Computed values

Crystal; Symmetry; Functional; Remark; Result; lab value
MnRh2TeO8; P2/m; MACE-MPA-0 (machine-learned potential); doubtful; lowest optical-branch frequency at the BZ center (negative for an imaginary mode) 82.58 cm⁻¹; -
MgCd7O8; P3m1; HSE06 hybrid DFT; -; computed band gap Eg 1.5 eV; -
Al2BiP; I-42d; r2SCAN+rVV10; -; "ratio of bulk to shear moduli (K/G) 1.79; vl 4.90 km/s; transverse speed of sound 2.78 km/s; average acoustic velocity 3.09 km/s; characteristic Debye temperature Θ 313 K; amorphous limit of the lattice thermal conductivity 0.67 W/m·K"; -
Y4Bi3As; Cmmm; r2SCAN+rVV10; -; N(EF) including spin-orbit coupling 0.14 per eV per atom; -
bis(hydrazine)manganese(II) chloride; C2/m; r2SCAN+rVV10 shifted to the HSE06 gap; -; "threshold energy for direct absorption of 1 per micrometer 5.09 eV; computed absorption edge offset above Eg 0.14 eV; threshold energy for direct absorption of 10 per micrometer 6.50 eV; direct absorption coefficient at 589 nm 0.00 per μm; limiting efficiency of a 0.5-micrometre-thick solar cell based on the direct absorption spectrum 0.0 %"; -
C15 NbCr2; Fd-3m; r2SCAN meta-GGA; -; "zero-point volume expansion 0.29 % of volume; equilibrium volume at 300 K 13.85 Å^3/atom; density at 300 K 7.87 g cm⁻³; static bulk modulus B0 242 GPa; bulk modulus at 0 K 240 GPa; bulk modulus at 300 K 237 GPa"; volume = 14.13 Å³/atom (diffraction), density = 7.7 g/cm³ (C15, 298 K), bulk modulus = 229.4 GPa (experiment quoted from Chu et al. 1995)
ε-Ag3Sn; Pmmn; r2SCAN meta-GGA; -; "lightness (L*) 85; color coordinate a* -1; chroma C* 3"; -
Zr3Pt3ZnIn2; Amm2; r2SCAN meta-GGA; -; "Drude plasma frequency 3.05 eV; root-mean-square Fermi velocity 4.69 ×10⁵ m/s; bulk resistivity × electron mean free path 27.5 ×10⁻¹⁶ Ω m²; lowest plasma frequency ωp 1.04 eV; highest plasma frequency ωp in any direction 5.00 eV; ρλ along the most favorable axis 11.2 ×10⁻¹⁶ Ω m²"; -